1. orthorhombic ordered In0.75Ga0.25As (Amm2): HSE06 calculated widest gap near the Fermi level 0.496 eV, calculated gap between filled and empty levels 0.496 eV; vs experimental value: In0.75Ga0.25As (alloy, F-43m): band gap 0.57 eV (13 K, photoluminescence)